## (C4H6O6)(C4H4N2) in P1
r2SCAN+rVV10 shifted to the HSE06 gap results
refractive index at 589 nm (at 47° from a): 1.49
refractive index at 589 nm (at 41° from c): 1.73
refractive index at 589 nm (at 37° from b): 1.79

## ZnPbF6 in R-3
r²SCAN results
lowest optical phonon at the zone centre (negative if imaginary): -150.6 cm⁻¹
mean electronic relative permittivity: 3.377
long-wavelength refractive index (mean over directions): 1.838

## SiS2 in P21/c
r2SCAN+rVV10 results
remark: without LO-TO splitting
top optical phonon: 603 cm⁻¹
measured: SiS2 (bulk chain structure of edge-sharing tetrahedra, Ibam): highest zone-centre phonon = 630 cm⁻¹ (Raman)

## C13H22B2N2Zn in P-1
r2SCAN + SOC results
valence spin splitting: 0.00 meV
valence spin splitting coefficient α: 0.00 eV Å
conduction spin splitting: 0.00 meV
conduction spin splitting coefficient α: 0.00 eV Å

## amorphous SiO2/largely crystalline HfO2 with an oxide layer of 75% Zr and 25% Y
r²SCAN results
remark: a learned potential made the glass
threshold shift: -0.120 V
added thickness: 2.664 Å
energy per cation from its crystalline oxide: 0.325 eV

## Ti3Mo2 in R-3m
LAK results
volume: 17.0 Å³ per atom

## monoclinic HoP5O14 in C2/c
r2SCAN shifted to the HSE06 gap results
remark: 4f levels left out
onset of direct absorption at 1 per μm: 8.43 eV
calculated onset above band gap: 0.94 eV
onset of direct absorption at 10 per μm: 8.88 eV
direct absorption at 589 nm: 0.00 per μm
efficiency of an ideal solar cell 0.5 μm thick by direct absorption: 0.0 %

## ZrCu9In2 in R-3m
r²SCAN results
permittivity at 633 nm (ε1): -12
permittivity at 633 nm (ε2): 20

## MnMoS4 in Cmm2
r2SCAN+rVV10 results
mean Bader charge (Mn): 1.08 e
mean Bader charge (Mo): 1.40 e
mean Bader charge (S): -0.62 e

## Rb7Au5H2 in Immm
r²SCAN results
mean Bader charge (Rb): 0.73 e
mean Bader charge (Au): -0.88 e
mean Bader charge (H): -0.35 e

## CaSr4 in R-3m
PET-OMAD-S (machine-learned potential) results
shear modulus (Hill average): 8.74 GPa
Young's modulus (Hill average): 21.46 GPa
elastic constant C11: 29.91 GPa
elastic constant C12: 6.59 GPa
elastic constant C13: 2.87 GPa
elastic constant C33: 33.86 GPa

## Sr3MoO6 in P21/c, +1% biaxial strain in the (100) plane
PBEsol results
mean electron mass: 0.96 electron masses

## Bi10Te3 in R-3m, (10-11) surface, ending in Te over Bi and Bi
r2SCAN+rVV10 results
tensile surface stress averaged over directions: 0.9 N/m

## K2ScNp3O12 in R-3m
r²SCAN results
spin polarisation at Fermi level: 100 %

## Mg2AuN in R-3m
MS2 results
remark: doubtful: it includes the strain energy of another functional's geometry
energy of formation: -0.59 eV per atom

## Mn15Co4Ga in P4/mmm
r²SCAN results
shear modulus: 60 GPa
Young's modulus: 150 GPa